Computed values

Compound & Symmetry & Functional & Remark & Result & experiment \\
\hline
AgFe(SeO4)2 & C2/m & r2SCAN+U & - & C$_V$ at 50 K 54 J/(mol K); C$_V$ at 100 K 112 J/(mol K); C$_V$ at 200 K 184 J/(mol K); C$_V$ at 298 K 223 J/(mol K); C$_V$ at 600 K 272 J/(mol K); C$_V$ at 1000 K 289 J/(mol K) & - \\
CaO & - & r2SCAN meta-GGA & - & vibrational entropy at 50 K 0.8 J/(mol K); vibrational entropy at 100 K 6.6 J/(mol K); vibrational entropy at 200 K 24.2 J/(mol K); vibrational entropy at 298 K 39.6 J/(mol K); vibrational entropy at 600 K 71.2 J/(mol K); vibrational entropy at 1000 K 96.0 J/(mol K) & standard entropy = 9.5 cal/(mol K) (298 K, heat capacity measurements) \\
ScMn$_2$Pd$_8$ & C2/m & r2SCAN meta-GGA & - & ΔE$_{hull}$ 30 meV per atom; cohesion energy 4.48 eV per atom; DOS(E$_F$) 0.31 per eV per atom; band-structure Sommerfeld coefficient γ$_{band}$ 7.9 mJ/(mol K²); theoretical density 9.98 g/cm3 & - \\
V$_4$PtGa & Cmc2$_1$ & r2SCAN meta-GGA & - & ΔE$_{hull}$ 99 meV per atom; cohesion energy 4.88 eV per atom; DOS(E$_F$) 0.65 per eV per atom; band-structure Sommerfeld coefficient γ$_{band}$ 9.24 mJ/(mol K²); theoretical density 9.45 g/cm3; formation energy E$_f$ calculated with spin–orbit coupling (SOC) -0.346 eV per atom & - \\
TiRh$_2$Zn & P4/mmm & PBEsol+DMFT & - & coefficient of the T-linear term in the electronic heat capacity 3.244 mJ/(mol K²) & - \\
AmPt & Cmcm & r2SCAN meta-GGA & - & ΔE$_{hull}$ 0.0 meV per atom; cohesion energy 5.00 eV per atom; DOS(E$_F$) 1.28 per eV per atom; band-structure Sommerfeld coefficient γ$_{band}$ 6.06 mJ/(mol K²); theoretical density 15.43 g/cm3; formation energy E$_f$ calculated with spin–orbit coupling (SOC) -1.032 eV per atom & - \\
CrTi$_2$Te$_6$ & P$\bar{3}$m1 & r2SCAN+rVV10 & - & ΔE$_{hull}$ 6 meV per atom; cohesion energy 3.85 eV per atom; DOS(E$_F$) 0.41 per eV per atom; band-structure Sommerfeld coefficient γ$_{band}$ 8.64 mJ/(mol K²); theoretical density 6.28 g/cm3; formation energy E$_f$ calculated with spin–orbit coupling (SOC) -0.674 eV per atom & - \\
corundum-type Ga$_2$O$_3$ & - & DFT (PBEsol) & - & min. optical phonon freq. at Γ (imag. as negative) 150.9 1/cm; direction-averaged CLTE at room temperature 7.008 ×10⁻⁶ K⁻¹; average Grüneisen parameter at room temperature 1.425; isobaric heat capacity at room temperature 94.95 J/(mol K); S at 298.15 K 84.20 J/(mol K) & linear thermal expansion coefficient = 9.347 10⁻⁶/K (along c, 273 K, constant); Ga2O3 (C2/m): heat capacity = 91.8 J/(mol K) (298 K), standard entropy = 20.23 cal/(mol K) (298 K) \\
ZrFe$_2$Sb & P6$_3$/mmc & PBEsol+DMFT & not the ground state & coefficient of the T-linear term in the electronic heat capacity 50.00 mJ/(mol K²) & - \\
NbSnTe$_2$SSe & Pm & PBEsol+DMFT & - & coefficient of the T-linear term in the electronic heat capacity 7.302 mJ/(mol K²) & - \\
CsCl-type YPd & - & r2SCAN meta-GGA & - & ΔE$_{hull}$ 34 meV per atom; cohesion energy 5.00 eV per atom; DOS(E$_F$) 0.56 per eV per atom; band-structure Sommerfeld coefficient γ$_{band}$ 2.66 mJ/(mol K²); theoretical density 7.58 g/cm3 & - \\
Lu$_2$TiCo$_3$ & P2/m & PBEsol+DMFT & - & coefficient of the T-linear term in the electronic heat capacity 20.550 mJ/(mol K²) & - \\